compound, symmetry, case, expt., functional, remark, result
CrPSeS3, C2/m, -, -, r2SCAN+rVV10, -, Vzz at the Cr nucleus -3.06 ×10²¹ V/m²; asymmetry parameter of the electric field gradient at Cr 0.13; magnitude of the Cr quadrupole coupling constant 11.1 MHz; frequency of the uppermost Cr NQR line 5.57 MHz; Vzz at the P nucleus 2.41 ×10²¹ V/m²; asymmetry parameter of the electric field gradient at P 0.96
Bi2MgS4, C2/m, "(100) surface, ending in Bi over S", -, r²SCAN, -, lowest empty surface level below the bottom of the conduction band 1.20 eV; isotropic surface stress f (tensile positive) 0.2 N/m
Cu₂Al₃ intermetallic, "P6₃/mmc, hexagonal", -, -, r²SCAN, -, calculated band gap 0.00 eV
wurtzite-derived Mg₂SbN₃(110) surface, -, "terminated by MgSbN₂ over MgN, from the bulk band edges", -, HSE06, -, CBM depth below vacuum 3.43 eV
Mg₂Au₄GaSn intermetallic, "R-3m, rhombohedral", -, -, r²SCAN, -, spectral reflectance R(λ) at 450 nm 80 %; spectral reflectance R(λ) at 550 nm 79 %; spectral reflectance R(λ) at 633 nm 78 %; spectral reflectance R(λ) at 650 nm 78 %
Sc₂ZrAl₆ intermetallic, "P6/mmm, hexagonal", -, -, revTPSS, -, formation energy -0.48 eV atom⁻¹
TaCrMn, Imma, -, -, r²SCAN, -, largest sphere-integrated spin magnetic moment 2.15 Bohr magnetons; stabilization energy of the best altermagnetic state over the best competing magnetic state -102 meV per magnetic atom
TiPtHg, P4/nmm, +1.2% shear strain between [100] and [001], -, optB86b-vdW, -, density of states within about 0.2 eV of the Fermi energy 0.916 states/eV per atom
cobalt thallium selenide (Co₂TlSe₂), "I4/mmm, tetragonal", "(101)-oriented surface, 10.9-Å-thick slab", -, LDA, -, calculated band gap 0.00 eV
Cu3PSe4, Pmn21, "Li on Cu's site, site 2a at 0 0.15 0, in the growth that favours it most", -, r2SCAN with HSE06 band edges, -, formation energy (EF = Eg/2) 0.07 eV
Rb₂AgBi intermetallic, "Cmcm, orthorhombic", -, -, r2SCAN+rVV10, -, electron effective mass mn* (density of states) 0.20 m_0; NC (300 K) 2.3e+18 cm⁻³; E_CB2 − E_CB1 0.26 eV; effective hole mass 2.6 m_0; hole DOS effective mass 7.5 m_0; effective valence band density of states (300 K) 5.1e+20 cm⁻³
ludlamite (Fe₃(PO₄)₂·4H₂O), -, -, -, r2SCAN+U, -, elastic tensor component C44 35.6 GPa; elastic tensor component C55 30.4 GPa; elastic tensor component C66 37.4 GPa; elastic tensor component C15 -11.8 GPa; elastic tensor component C25 -10.2 GPa; elastic tensor component C35 -19.4 GPa
Li₉NiCo₅Si₅O₂₀, "Pc, monoclinic", -, -, r2SCAN+U, -, cell volume per atom 10.2 Å^3/atom
C₂₂H₃₆N₆NiO₂S₄, "P-1, triclinic", -, -, r2SCAN+rVV10, -, average electron effective mass 12.00 m_0
Sr2Sb2O7, Imma, -, -, r²SCAN, -, "root mean square displacement (RMSD) of Sr along the crystallographic a axis at 298 K 0.072 angstrom; root-mean-square displacement of strontium atoms along b at 298 K 0.084 angstrom; u_rms,∥c(Sr, 298 K) 0.102 angstrom; root mean square displacement (RMSD) of Sb along the crystallographic a axis at 298 K 0.051 angstrom; root-mean-square displacement of antimony atoms along b at 298 K 0.052 angstrom; u_rms,∥c(Sb, 298 K) 0.053 angstrom"
potassium lead tin antimonide (K₂PbSnSb₂), "P3m1, trigonal", -, -, GGA-PBEsol, -, softest optical mode frequency at q = 0 (negative if unstable) 29.31 cm-1
Ag2ZrS3, C2/m, -, -, r²SCAN, -, r²SCAN energy gap without spin-orbit interaction 1.10 eV
ordered Ba₀.₅Sr₀.₅CO₃, "C2/c, monoclinic", temperature: 300 K, -, r²SCAN, -, CV 1.88 MJ/(m³ K)
bismuth gallium telluride (BiGaTe), "Cm, monoclinic", "As dopant on a Te site, site 2a: 0.25 0 0.68", -, r2SCAN+rVV10 with HSE06 band edges, -, (0/−) thermodynamic transition level above the valence band edge 0.11 eV; (0/−) thermodynamic transition level below the conduction band edge 1.39 eV
ordered ZrTaSi₀.₅Ge₀.₅, "Cmcm, orthorhombic", -, -, LDA, -, density of states within about 0.4 eV of the Fermi energy 0.526 states/eV per atom
silver tin antimonide (AgSn₂Sb₃), "Cc, monoclinic", -, -, r²SCAN, "only rough, in a semimetal", second-highest principal plasma energy divided by the highest 0.67
Ac2BiO2, Cmce, (311) surface, -, r²SCAN, perhaps lowered by a distortion, surface energy per unit area 0.74 J/m²
Nb12Al3Sb, Pmmm, -, -, r²SCAN, -, Vzz at the Sb nucleus 2.19 ×10²¹ V/m²; asymmetry parameter of the electric field gradient at Sb 0.07; magnitude of the Sb quadrupole coupling constant 28.7 MHz; frequency of the uppermost Sb NQR line 8.61 MHz
BaRhPd₂Ga₄ intermetallic, "R-3m, rhombohedral", "(11-20)-oriented surface, 10.6-Å-thick slab", -, GGA-PBEsol, -, surface energy per unit area 1.01 J/m²
wurtzite zinc telluride, -, -, "ZnTe (P63mc): band gap 2.3 eV (nanostructure, micro-photoluminescence of single nanowires at room temperature)", GW (G0W0 from r2SCAN), -, calculated band gap 2.49 eV
KMnF₄·H₂O(10-1) surface, "C2/c, monoclinic", "terminated by H over HO, from the bulk band edges", -, r2SCAN+U, -, CBM depth below vacuum 4.28 eV
TaMo₃ intermetallic, "Fm-3m, cubic", -, -, GGA-PBEsol, -, formation energy -0.12 eV atom⁻¹
Li2CsAsI6, R-3, -, -, GGA-PBEsol, -, cell volume per atom 41.1 Å^3/atom
ZrSi2-type hafnium disilicide, -, -, -, r²SCAN, -, average interband dielectric loss factor ε″ over the 800–2500 nm band 27
Sn₃S₄Se₂, -, 2D form, -, r²SCAN, -, harmonic average of the effective mass of holes over crystal directions 0.413 m_0
amorphous Si₀.₆₂Mg₀.₃₈O₀.₅₇₂N₀.₆₉₉, -, -, -, r2SCAN+rVV10, a learned potential made the glass, optical relative permittivity ε_opt 3.39; ε_static 9.79
praseodymium indate, "Pnma, orthorhombic", In self-interstitial, -, HSE06, 4f levels left out, (3+/+) thermodynamic transition level above the valence band edge 2.86 eV; (3+/+) thermodynamic transition level below the conduction band edge 1.34 eV